Simulation summary

## YNi6Ga6 in Immm
DFT-r2SCAN results
electric field gradient V_zz at Y: -4.50 ×10²¹ V/m²
EFG asymmetry parameter η at the Y site: 0.06

## Y2Co7B3 in P6/mmm
DFT-r2SCAN results
μ_0M_s: 0.48 T
observed: saturation moment per atom = 0.1767 μB (polycrystal, 4.2 K, magnetisation to 9 T)

## rhombohedral Pd₁₂CuSn₆ in R3̄
DFT-r2SCAN results
density of states within about 0.4 eV of the Fermi energy: 0.352 states/eV per atom

## rhombohedral SrIrInSn in R3m
DFT-r2SCAN results
electric field gradient V_zz at Sr: -5.37 ×10²¹ V/m²
EFG asymmetry parameter η at the Sr site: 0.00
Sr quadrupolar coupling constant C_Q (absolute value): 39.6 MHz
position of the highest-frequency peak in the strontium NQR spectrum: 6.60 MHz
electric field gradient V_zz at In: 9.73 ×10²¹ V/m²
EFG asymmetry parameter η at the In site: 0.00

## Yb on a CdS(0001) substrate
r2SCAN with HSE06 band edges results
remark: this method failed a lab check: a barrier's change between two contacts on one III–V crystal; this method failed a lab check: a barrier's change between two nitrides or other such compounds on Si or Ge
electron barrier height: 0.06 eV
hole barrier height: 2.10 eV

## monoclinic TaNbPt₂ in C2/m, ε_biax = +1.6% in the (001) plane
BEEF-vdW results
average volume per atom: 16.9 Å³ per atom

## trigonal MgHg₄S₅ in P3m1
DFT-HSE06 results
theoretical bandgap energy: 0.72 eV

## TlAgPSe3 in P21/c
r2SCAN+rVV10 results
number of electrons in occupied 4p states per Se atom: 4.5
occupied Se 4p band centre relative to the VBM: -2.73 eV

## tetragonal carbon diselenide in P4₂/mnm
r2SCAN+rVV10 results
remark: doubtful
harmonic mean of the directional hole effective masses: 1.570 m₀

## Ag2In8Sn3 in C2/m
DFT-r2SCAN results
average volume per atom: 26.7 Å³ per atom

## CaLaY2Se4 in P2/m
r2SCAN+rVV10 results
elastic stiffness constant C11: 129 GPa
elastic stiffness constant C12: 38.1 GPa
elastic stiffness constant C13: 58.6 GPa
elastic stiffness constant C22: 129 GPa
elastic stiffness constant C23: 58.0 GPa
elastic stiffness constant C33: 109 GPa

## orthorhombic K₂HfSe₃ in Cmcm
r2SCAN+rVV10 results
hole effective mass along the c axis: 0.35 m₀
hole effective mass along the b axis: 0.72 m₀
effective hole mass parallel to a: 13 m₀